Q: What does GGA-PBE give for zincblende CdS (remark: without LO-TO splitting)?
A: The highest zone-center phonon frequency is 217 cm-1.
In experiments on CdS (F-43m), the highest zone-centre phonon is 246 cm⁻¹ (film, 4.1 nm, 100 K, in situ resonant Raman).

Q: What does PET-OMAD-S (machine-learned potential) give for NbRe<sub>2</sub> in P-3m1?
A: The formation energy is -0.03 eV/atom.

Task: estimate the r2SCAN+rVV10 result for TlAlSi<sub>2</sub>Te<sub>5</sub> in P1.
Answer: density 5.17 g/cm³ and cohesive energy 3.29 eV/atom

Q: What does GGA-PBEsol give for B1 SrS (P = 6 GPa)?
A: The mean lattice thermal conductivity at 300 K is 25.32 W/(m K) and the mean lattice thermal conductivity at 300 K with a single isotope of each element is 25.75 W/(m K).

Q: What does GGA-PBE give for Ho<sub>3</sub>Mg<sub>3</sub>RhAu<sub>2</sub> in P-62m?
A: The volume is 22.1 Å³/atom.

Q: What does r2SCAN+rVV10 with independent particles and HSE06's gap, at 589 nm give for LiCaTeI in P4/mmm?
A: The birefringence at 589 nm, if that lies below the direct gap is 0.091 and the refractive index at 589 nm, if that lies below the direct gap is 2.33.

Q: What does r²SCAN give for La<sub>2</sub>Au<sub>2</sub>ZnAl in Pmc2<sub>1</sub> (spin polarisation off)?
A: The density is 9.15 g/cm³, the cohesive energy is 4.05 eV/atom and the states at Fermi level is 0.825 per eV per atom.

Task: estimate the r2SCAN+rVV10 result for Na<sub>5</sub>Li<sub>4</sub>Bi<sub>5</sub>S<sub>12</sub> in P3m1.
Answer: density 4.57 g/cm³, energy above competing phases 50 meV/atom, cohesive energy 3.36 eV/atom and states at Fermi level 0.08 per eV per atom

Q: What does GGA-PBEsol give for SnAs in I4mm?
A: The volume is 24.2 Å³/atom.

Task: estimate the r²SCAN result for Ba2CuTeO6 in I4/mmm.
Answer: volume 13.6 Å³/atom
Experiment gives Ba2CuTeO6 (I4/m) a volume of 13.50 Å³/atom (diffraction).

Q: What does r2SCAN+D3(BJ) give for Nb<sub>2</sub>WMoSe<sub>8</sub> in Pmm2 ((010) in-plane biaxial strain of +1%)?
A: The lattice constant a is 3.411 Å, the lattice constant b is 12.83 Å, the lattice constant c is 5.911 Å, the density is 7.045 g/cm³, the mean distance to the nearest neighbour is 2.550 Å and the shortest distance from Se to its first shell of neighbours is 2.531 Å.

Q: What does GGA-PBE give for YbAg3 in Pm-3m?
A: The density is 9.70 g/cm³, the energy above competing phases is 120 meV/atom, the cohesive energy is 2.45 eV/atom and the states at Fermi level is 0.78 per eV per atom.